Simulation summary

According to r²SCAN, tetragonal YRh2Au (P4/mmm) has a net spin moment of 0.21 Bohr magnetons per atom.

At the r²SCAN level, Nb3Sb2Te5 (I-43m) (at 300 K) shows a median phonon MFP for thermal transport of 120 nm, a thermal-conductivity-weighted median phonon group velocity of 2.7 km s⁻¹ and a median relaxation time τ of the heat carriers of 34 ps.

According to LDA, cubic MnGa4 (Im-3m) (remark: in its own antiferromagnetic order) has a net spin moment of 0.00 Bohr magnetons per atom.

At the r2SCAN+rVV10 level, rock-salt thorium monoarsenide (111) (outermost layer a half-occupied layer of As, subsurface Th) shows a mean in-plane tensile surface stress of 1.0 N/m.

At the r²SCAN level, Cu2FeSn3S8 (R-3m) (at 600 K) shows an a-axis phonon thermal conductivity κ_ph of 2.0 W/mK, a κ_L along b of 2.0 W/mK and a lattice part of the thermal conductivity along c of 1.2 W/mK.

According to Meep, on r2SCAN with the gap of HSE06, Lu3TaO7 (C2221) has an efficiency of one zone of a flat lens at a wavelength of 365 nm of 63.2 %.

According to r²SCAN, orthorhombic SrMgFe2 (Cmmm) has a formation energy from the elements of 0.10 eV atom⁻¹.

According to LAK, monoclinic SnGe4C (Cm) (uniaxially strained by -1.5% along [001], zero transverse strain) has a density of states N(E) averaged over approximately E_F ± 0.2 eV of 0.081 states/eV per atom.

According to r²SCAN, MgZnAl3 (P21/m) has a stiffness coefficient c11 of 91.4 GPa, a stiffness coefficient c12 of 47.8 GPa, a stiffness coefficient c13 of 52.3 GPa, a stiffness coefficient c22 of 116 GPa, a stiffness coefficient c23 of 55.1 GPa and a stiffness coefficient c33 of 101 GPa.

At the r²SCAN level, orthorhombic LaRhO3 (lanthanum rhodate) (Cmcm) shows a formation energy from the elements of -2.33 eV atom⁻¹.

At the r2SCAN+rVV10 level, Sr2MgAs2 (Ibam) shows a formation energy relative to the convex hull of 26 meV atom⁻¹, an atomization energy per atom of 3.62 eV atom⁻¹ and a crystal density of 4.12 g/cm3.

At the r²SCAN level, ZrRuTe (F-43m) (at 600 K) shows a percentage ratio of third-order to harmonic forces under classical thermal sampling of 18, a Γ_4ph as a percentage of Γ_total for heat-carrying phonons of 9 and a coherence contribution to lattice thermal conductivity in percent of 1.

At the r²SCAN level, orthorhombic KPdPuS3 (Cmcm) shows a conduction-band density-of-states effective mass of 8.7 m_e, an effective density of states in the conduction band at room temperature of 6.5e+20 per cm³, an energy separation to the next conduction band of the same spin of 0.00 eV, a hole eff. mass of 1.6 m_e, a valence-band density-of-states effective mass of 2.5 m_e and an effective density of states for holes at room temperature of 9.7e+19 per cm³.

At the r²SCAN level, La2Ir5P3 (Ibam) shows an intraband plasma frequency of 2.27 eV, an rms Fermi velocity ⟨v_F²⟩^(1/2) of 2.36 ×10⁵ m/s, a ρ_0 × λ of 25.0 ×10⁻¹⁶ Ω m², a minimum plasma energy ħω_p of 1.82 eV, a largest intraband plasma frequency of 2.63 eV and a product of resistivity and electron mean free path along the most favourable axis of 18.9 ×10⁻¹⁶ Ω m².

At the r²SCAN level, orthorhombic LaNiGa (Pnma) shows a formation energy from the elements of -0.57 eV atom⁻¹.

According to r²SCAN, orthorhombic Mn2Co3Al (Cmmm) has a G-modulus of 124 GPa, a modulus of elasticity in tension of 308 GPa, a Poisson ratio (ν) of 0.24, a crystal density of 7.62 g/cm3, a B of 196 GPa and an elastic anisotropy index Aᵁ of 0.69.

At the r2SCAN+U level, the (100) surface plane of triclinic BiCoO(AsO4) (P-1) (outermost layer BiO, subsurface O) shows a sphere-integrated magnetisation of the outermost cobalt atoms of 2.55 Bohr magnetons.

At the SevenNet-0 (machine-learned potential) level, orthorhombic BaBi5 (100) (Immm) (7.6 Å thin film) (remark: doubtful: the cell's symmetry or starting geometry may have kept it from a lower structure) shows a surface energy of 0.17 J/m^2.

According to r²SCAN, orthorhombic Nd3RuO7 (Amm2) has an average Nd Bader charge of 2.22 e, an average Ru Bader charge of 2.12 e and an average O Bader charge of -1.25 e.

At the HSE level, tetragonal Mn2Ga5 (P4/mbm) shows a net spin moment of 0.86 Bohr magnetons per atom. Experimentally, Mn2Ga5 (P4/mbm) has a saturation moment per atom of 0.3871 μB (magnetisation measurement).

At the r²SCAN level, orthorhombic TaNb4Mo (Cmmm) (uniaxially strained by +2% along [100], zero transverse strain) (remark: without LO-TO splitting) shows a top zone-centre optical mode of 221 cm-1.

At the GGA-PBEsol level, a neutral Au vacancy in AuHS (Aem2) (48-atom cell, from the pure elements) (remark: doubtful: it includes the strain energy of another functional's geometry) shows an E_form of 0.72 eV.

At the r2SCAN+rVV10 level, hexagonal Fe3Al2Si (10-10) (P63/mmc) (4.1 Å thin film) shows a net spin moment of 1.25 Bohr magnetons per atom.

At the rVV10 level, rhombohedral As2Sb2S3 (R-3m) shows a formation energy from the elements of -0.09 eV atom⁻¹.